Formula & Symmetry & System & Functional & Remark & Theoretical band gap [eV] & experiment \\
\hline
hexagonal Al$_{2}$CaCu$_{4}$Hf & P$\bar{6}$m2 & - & r2SCAN meta-GGA & - & 0.00 & - \\
tetragonal F$_{3}$NbO & P$\bar{4}$2$_{1}$m & - & r2SCAN+rVV10 & - & 4.44 & - \\
Li2SrCeF8 & I-4, No. 82 & - & HSE06 hybrid DFT & - & 4.80 & - \\
tetragonal AgAs$_{2}$Ga$_{3}$Te$_{2}$ & P$\bar{4}$m2 & - & HSE06 hybrid DFT & - & 0.76 & - \\
orthorhombic Si$_{6}$V$_{2}$W & C222 & - & PBEsol+DMFT & - & 0.00 & - \\
Li3SrCuS3 & R3m & - & HSE06 hybrid DFT & - & 3.02 & - \\
cubic ordered Mg$_{0.25}$Zn$_{0.75}$S & P$\bar{4}$3m & - & GW (G0W0@r2SCAN) & - & 4.02 & Mg0.25Zn0.75S (alloy, P63mc): band gap = 3.95 eV (film, 300 K, optical transmission) \\
orthorhombic BaCo$_{2}$N$_{2}$Pd$_{2}$Sr$_{3}$ & Fmmm & +1% biaxial strain in the (010) plane & r2SCAN+SOC & - & 0.00 & - \\
Tl2InTaS5 & Pnma & - & r2SCAN meta-GGA & - & 0.83 & - \\
cubic AgBaBiMg & F$\bar{4}$3m & - & TM & - & 0.00 & - \\
tetragonal FeNiPtV & I$\bar{4}$m2 & - & r2SCAN meta-GGA & - & 0.00 & - \\
TiTa & Cmmm & - & HSE12 & - & 0.00 & - \\
C12H32Er2O22 & P-1 & - & HSE06 hybrid DFT & 4f levels left out & 6.98 & - \\
rhombohedral K$_{3}$La$_{3}$O$_{8}$Pu & R$\bar{3}$m & - & r2SCAN meta-GGA & - & 1.28 & - \\
AuTaO3 & P2/m & - & r2SCAN+rVV10 & - & 0.85 & - \\
monoclinic CdLi$_{2}$S$_{2}$SiTe$_{2}$ & C2 & on the lattice of Li2ZnSiS2Te2 & DFT-LDA & - & 1.82 & - \\
hexagonal TeZn & P6$_{3}$/mmc & - & DFT (PBEsol) & - & 0.00 & TeZn (F-43m): band gap = 2.26 eV (298 K) \\
orthorhombic HfRh$_{5}$ & Cmmm & - & r2SCAN-L & - & 0.00 & - \\
trigonal S$_{4}$Se$_{6}$Sn$_{4}$Ti & P3m1 & +0.75% biaxial strain in the (0001) plane & HSE06+D3(BJ) & - & 0.89 & - \\
tetragonal Co$_{5}$Ir$_{4}$ & I4/mmm & - & r2SCAN meta-GGA & - & 0.00 & - \\
tetragonal BaCu$_{2}$O$_{2}$ & I4$_{1}$/amd & - & r2SCANh & - & 2.34 & - \\
monoclinic ordered Si$_{2.5}$Ge$_{1.5}$C & Cm & at 3 GPa & DFT-LDA & - & 0.00 & - \\
monoclinic NbO$_{4}$V & P2$_{1}$/c & - & HSE06 hybrid DFT & - & 2.61 & - \\
cubic Au$_{3}$Te$_{4}$V & P$\bar{4}$3m & - & HSE06 hybrid DFT & - & 0.97 & - \\